Q: What does PBEsol+DMFT at 600 K give for CaCoSi2O6 (space group C2/c)?
A: The magnetic ions' share of the states at the poorer edge of the gap by DMFT, taken as 0 if there is no gap or a wide band sets it is 55 % and the mean lasting moment of the Co atoms by DMFT is 2.9 μB.

Task: estimate the PBE result for Sr2Zr2Ir4Ga (space group C2/m, #12).
Answer: density of states within about 0.4 eV of the Fermi level 0.598 states/eV per atom

Task: estimate the r2SCAN+U result for Cs6V2Br5F7 (space group P4mm).
Answer: net moment 0.00 μB per atom

When unstrained Mg2Si (Fm-3m) is measured, the Debye temperature is 578 K (from elastic constants, from measured elastic constants).
Q: What does PBEsol give for Mg2Si (dimagnesium silicide) (space group Fm-3m, #225) (+1.6% axial strain in the [111] direction)?
A: The transverse speed of sound in a polycrystal is 4.657 km/s and the elastic Debye temperature is 551.2 K.

As measured, VOCl2 (Immm) has a density of 2.88 g/cm³ (293 K, pycnometry).
Task: estimate the r²SCAN result for VOCl2 (space group Imm2).
Answer: density 2.91 g/cm³, energy above competing phases -41 meV/atom and cohesive energy 4.46 eV/atom

Q: What does PBE give for BaSrHf2O6 (space group P4/mmm, #123) (+1.6% biaxial strain parallel to (110), zero out-of-plane strain) (remark: doubtful)?
A: The hole mass (harmonic mean over directions) is 1.192 m_e.

Task: estimate the r2SCAN+rVV10 result for LiCaBi (space group Pnma, #62).
Answer: bulk modulus 35 GPa

Task: estimate the r²SCAN result for KMg4BiAs2 (space group P4/mmm, #123).
Answer: energy of formation -0.64 eV per atom

Task: estimate the PBEsol result for Zn2STe (space group R3m, #160) (-1% axial strain in the [0001] direction).
Answer: mean electron mass 0.11 electron masses

Q: What does r2SCAN+rVV10 give for Mn2OSe (space group P-4m2)?
A: The largest atomic moment is 3.74 μB, the magnetisation is 0.00 T and the lead of parallel spins over the best other order is -336 meV per magnetic atom.

Q: What does PBE give for Li12Cu5Al3 (space group Pmm2, #25)?
A: The density is 2.56 g/cm³, the energy above competing phases is 12 meV/atom, the cohesive energy is 2.48 eV/atom and the states at Fermi level is 0.37 per eV per atom.

Q: What does PBEsol give for Li2PdGe (space group F-43m, #216) (wavelength: 633, thickness: 10)?
A: The least plasma energy over polarisations is 7.36 eV, the ratio of the second-greatest to the greatest of the three principal plasma energies is 1, the width of the clear window above the lowest plasmon is 0.00 eV, the reflectance at 633 nm is 90 %, the plasmonic quality −ε1/ε2 at 633 nm is 5.12 and the lightness L* is 91.

In experiments on unstrained AgInO2 (R-3m), the volume is 14.63 Å³/atom (diffraction).
Q: What does PET-MAD-S 1.6 (machine-learned potential) give for delafossite silver indium oxide (space group R-3m, #166) (+3.6% (0001) biaxial strain)?
A: The volume is 15.5 Å³ per atom.

Experiment gives BiCdO2I (alloy, I4/mmm) a band gap of 2.52 eV (nanostructure, optical absorption edge).
Task: estimate the G0W0 with spin-orbit coupling result for BiCdO2I (space group Cmcm, #63).
Answer: calculated band gap 2.70 eV

Q: What does r²SCAN give for LiOH·H2O (space group Amm2)?
A: The net moment is 0.00 μB per atom.

Q: What does r2SCAN+rVV10 give for TaBS4 (space group I222)?
A: The net moment is 0.00 μB per atom.

As measured, unstrained InP (F-43m) has a hole mass of 0.64 m_e (density-of-states).
Task: estimate the PBE+D3(BJ) result for zinc-blende indium monophosphide (-2.4% axial strain in the [111] direction).
Answer: hole mass (harmonic mean over directions) 0.131 m_e

Task: estimate the HSE06 result for Al2AsSb (space group P-4m2, #115) (-2.4% axial strain in the [001] direction).
Answer: calculated smallest direct gap 1.377 eV

Q: What does r²SCAN give for WRh (space group Pmma, #51)?
A: The density is 16.29 g/cm³, the energy above competing phases is 55 meV/atom, the cohesive energy is 6.85 eV/atom and the states at Fermi level is 0.69 per eV per atom.

Q: What does r²SCAN give for γ-TiAl (space group P4/mmm) (remark: the magnetic order is undecided)?
A: The largest atomic moment is 0.41 μB, the magnetisation is 0.00 T, the size of the spin polarisation at Fermi level is 0.0 % and the lead of parallel spins over the best other order is -2 meV per magnetic atom.

Task: estimate the PBEsol result for K2HCl (space group P4/mmm, #123).
Answer: transverse speed of sound in a polycrystal 2.455 km/s and elastic Debye temperature 269.2 K

Task: estimate the PET-OMat-S (machine-learned potential) result for AlBAs2 (space group P-4m2) (at 2 GPa).
Answer: mean lattice thermal conductivity at 300 K 82.59 W/(m K), lattice thermal conductivity across the c axis at 300 K 86.90 W/(m K), lattice thermal conductivity along the c axis at 300 K 73.98 W/(m K) and mean lattice thermal conductivity at 300 K with a single isotope of each element 83.63 W/(m K)

Q: What does r²SCAN give for ThNi2Be2 (space group I4/mmm, #139)?
A: The density is 8.64 g/cm³, the energy above competing phases is 123 meV/atom, the cohesive energy is 4.83 eV/atom and the states at Fermi level is 0.71 per eV per atom.

Experiment gives CsF (Fm-3m) a volume of 27.11 Å³/atom (diffraction).
Q: What does LDA give for rock-salt caesium fluoride (space group Fm-3m, #225)?
A: The volume is 24.5 Å³ per atom.